Calculated properties

LiTaIrAl (space group F$\bar{4}$3m, no. 216) | DFT-r2SCAN | heat of formation -0.75 eV atom⁻¹
Mn$_4$Cu$_2$Ga$_2$N (space group I4/mmm, no. 139) | DFT-r2SCAN | crystal density 7.17 g/cm^3 | cohesive energy 3.75 eV atom⁻¹ | DOS at E$_F$ 0.443 per eV per atom
KNaSmTaO$_5$ (space group P4/nmm, no. 129), $\mathrm{V_{Na}}$ | r²SCAN with HSE06 band edges | luminescence band width at 300 K for capture of an electron by the defect with charge 0 0.82 eV
RbTl(SO4)2 (space group R32), electrons | HSE06 + spin-orbit coupling | (PF/τ)_max (300 K) 3.7 ×10¹⁰ W/(m K² s) | (PF/τ)_max (600 K) 5.2 ×10¹⁰ W/(m K² s) | (PF/τ)_max (900 K) 4.7 ×10¹⁰ W/(m K² s)
Zn$_3$MnFe$_8$O$_{16}$ (space group R3m, no. 160), temperature: 300 | Boltzmann equation in r²SCAN+U | mode-averaged phonon linewidth normalized by frequency at 300 K in r2SCAN with a Hubbard U correction 1.9 % | proportion of κ$_{lat}$ due to intermode phonon tunnelling at 300 K (Boltzmann transport, r²SCAN+U) 4.42 %
full-Heusler Co$_2$MnGa, $\mathrm{W_{Mn}}$, substitution level 1/8 | BEEF-vdW | ΔE$_{sub}$ 0.23 eV
cubic Fe$_3$O$_4$ (100)/cubic RuS$_2$ (100) stack | r²SCAN+rVV10 with HSE06 band edges (remark: this method failed a lab check: a barrier's change between two metals on one substrate) | Schottky barrier height for electrons 0.00 eV | Schottky barrier height for holes 1.75 eV
lead disulfide (PbS$_2$) (space group I4/mcm, no. 140) | HSE06 + spin-orbit coupling | intrinsic Seebeck coefficient along the a axis at 300 K -87 uV/K | intrinsic Seebeck coefficient along the a axis at 600 K -76 uV/K | intrinsic Seebeck coefficient along the a axis at 900 K -67 uV/K | intrinsic Seebeck coefficient along the c axis at 300 K 63 uV/K | intrinsic Seebeck coefficient along the c axis at 600 K 27 uV/K | intrinsic Seebeck coefficient along the c axis at 900 K 12 uV/K
Zr3FeSi3 (space group C2/m) | DFT-r2SCAN | C44 123 GPa | C55 90.7 GPa | C66 106 GPa | C15 -10.2 GPa | C25 8.2 GPa | C35 3.7 GPa
Zr3Cu2Si4 (space group C2/m) | DFT-r2SCAN | heat of formation -0.68 eV atom⁻¹
caesium aluminate (CsAlO$_2$) (space group Fd$\bar{3}$m, no. 227), negative charge carriers (e⁻) | HSE06 + spin-orbit coupling | (PF/τ)_max (300 K) 11 ×10¹⁰ W/(m K² s) | (PF/τ)_max (600 K) 41 ×10¹⁰ W/(m K² s) | (PF/τ)_max (900 K) 67 ×10¹⁰ W/(m K² s)
HfSeTe (space group P3m1, no. 156), +2% biaxial strain parallel to (0001) | optB88-vdW | wavenumber of the lowest-lying optical phonon at the Brillouin zone centre (negative if imaginary) 84.56 cm^-1
brookite titania, -0.75% biaxial strain parallel to (001) | DFT-r2SCAN | lattice parameter along the a axis 5.111 Å | b 9.126 Å | c 5.499 Å | crystal density 4.136 g/cm^3 | average nearest-neighbour interatomic distance 1.883 Å | shortest Ti–neighbor distance in the first coordination shell 1.868 Å; vs observed: TiO2 (Pbca): a = 5.138 Å (single crystal, 298 K, single-crystal X-ray diffraction, on the paper's own axes); unstrained TiO2 (brookite, Pbca): density = 4.11 g/cm³
Y$_4$Si$_2$O$_7$S$_3$ (space group I4$_1$/amd, no. 141) | DFT-r2SCAN | mean Bader charge on yttrium atoms 2.20 e | mean Bader charge on silicon atoms 3.31 e | mean Bader charge on oxygen atoms -1.62 e | mean Bader charge on sulfur atoms -1.36 e
Nb$_9$Fe$_2$Ru (space group C2/m, no. 12), +2% biaxial strain parallel to (001) | DFT-HSE06 | computed VBM–CBM gap 0.00 eV
non-crystalline Co$_{83}$Zr$_{17}$ | DFT-r2SCAN (remark: a learned potential made the glass) | phonon heat capacity C$_v$(100 K) in the harmonic approximation 0.227 J/(g K) | phonon heat capacity C$_v$(150 K) in the harmonic approximation 0.298 J/(g K) | phonon heat capacity C$_v$(200 K) in the harmonic approximation 0.332 J/(g K) | phonon heat capacity C$_v$(250 K) in the harmonic approximation 0.350 J/(g K) | phonon heat capacity C$_v$(300 K) in the harmonic approximation 0.361 J/(g K) | phonon heat capacity C$_v$(400 K) in the harmonic approximation 0.372 J/(g K)
ordered Mg$_{0.5}$Zn$_{0.5}$Ag$_2$SiS$_4$ (space group Amm2, no. 38) | SOGGA11 (remark: doubtful) | orientationally averaged effective hole mass (harmonic average) 1.174 m₀
Eu2MgMoO6 (space group C2/m) | DFT-HSE06 | computed VBM–CBM gap 0.10 eV
MgCoIr (space group Cmcm, no. 63) | DFT-PBEsol | crystal density 10.83 g/cm^3 | signed distance to the hull of all other phases (positive above) 15 meV/atom | DOS at E$_F$ 1.10 per eV per atom
Na$_2$PbGeSe$_4$ (space group Cm, no. 8), +2.25% biaxial strain in (010), no Poisson relaxation | DFT-HSE06 | wavenumber of the lowest-lying optical phonon at the Brillouin zone centre (negative if imaginary) 39.13 cm^-1
ZrIr$_2$Pt (space group P4/mmm, no. 123) | DFT-r2SCAN | room-temperature resistivity 8.6 μΩ cm
SrAg$_2$In$_2$ (space group C2/m, no. 12) | DFT-r2SCAN | electronic density of states at the Fermi level N(E$_F$) 0.36 per eV per atom
NaH$_2$AsO$_4$·H$_2$O (space group P2$_1$/m, no. 11) | DFT-HSE06 | high-frequency dielectric constant 2.34 | refractive index 1.53 | birefringence 0.033 | below-gap reflectance 0.044 | electronic polarizability volume 8.13 Å³ per formula unit; vs observed: NaH2AsO4(H2O) (phase not stated): refractive index = 1.5535 (at 589 nm, anisotropic crystal)
film of cubic CdTe (110) on tetragonal ZrO$_2$ (100) | r²SCAN+rVV10 | work of separation W$_{sep}$ 0.47 J/m^2 | smallest cross-interface atomic separation 2.26 Å | interface dipole barrier 0.97 eV
La$_2$RhIr$_3$As$_4$ (space group P$\bar{4}$m2, no. 115) | DFT-r2SCAN | PDOS(E$_F$) of lanthanum 5d orbitals per eV per atom of La 0.56 | PDOS(E$_F$) of lanthanum 4f orbitals per eV per atom of La 0.11 | PDOS(E$_F$) of rhodium 4d orbitals per eV per atom of Rh 0.75 | PDOS(E$_F$) of iridium 5d orbitals per eV per atom of Ir 0.50 | PDOS(E$_F$) of arsenic 4s orbitals per eV per atom of As 0.039 | PDOS(E$_F$) of arsenic 4p orbitals per eV per atom of As 0.29
ordered Ba$_{1.5}$Sr$_{0.5}$SnO$_3$ (space group P$\bar{3}$m1, no. 164), hole transport | r²SCAN + spin-orbit coupling | S (900 K, doping 1e+18 cm⁻³) 672 uV/K | S (900 K, doping 1e+19 cm⁻³) 474 uV/K | S (900 K, doping 1e+20 cm⁻³) 282 uV/K | S (900 K, doping 1e+21 cm⁻³) 122 uV/K
Ba$_2$HfSeS$_3$ (space group Immm, no. 71) | r²SCAN+rVV10 shifted to the HSE06 gap | computed energy difference ΔE (absorption onset minus band gap) 0.19 eV | absorption threshold for vertical transitions at α = 10 μm⁻¹ 2.82 eV | 589 nm absorption coefficient due to k-conserving transitions 1.8 per μm | ideal solar cell efficiency for a 0.5 μm thick absorber with direct absorption only 22.9 %
Pm2Si2O7 (space group P21/c), (10-1) surface | DFT-r2SCAN | specific surface energy 0.95 J/m^2
CaGeSiO$_5$ (space group C2/c, no. 15), $\mathrm{V_{O}}$, 8f (0.19, 0.43, 0.91), growth conditions giving the lowest defect formation energy | r²SCAN with HSE06 band edges | defect formation energy at mid-gap 1.39 eV
CaZnSn (space group P4/nmm) | DFT-PBEsol | D(E) averaged from about 0.2 eV below to about 0.2 eV above E$_F$ 0.217 states/eV per atom | G$_H$ 26.30 GPa | isotropic Young's modulus in the Voigt–Reuss–Hill (VRH) scheme 66.87 GPa | single-crystal elastic constant C11 88.06 GPa | single-crystal elastic constant C12 22.90 GPa | single-crystal elastic constant C13 33.80 GPa
Co2FeGa (space group Fm-3m) | r²SCAN+SOC | D(E) averaged from about 0.2 eV below to about 0.2 eV above E$_F$ 0.398 states/eV per atom | largest atomic spin magnetic moment 2.921 μB | maximum absolute m$_{orb}$ over all atomic sites 0.041 μB
β-lithium gallium oxide | DFT-r2SCAN | single-crystal elastic constant C44 52.5 GPa | single-crystal elastic constant C66 53.1 GPa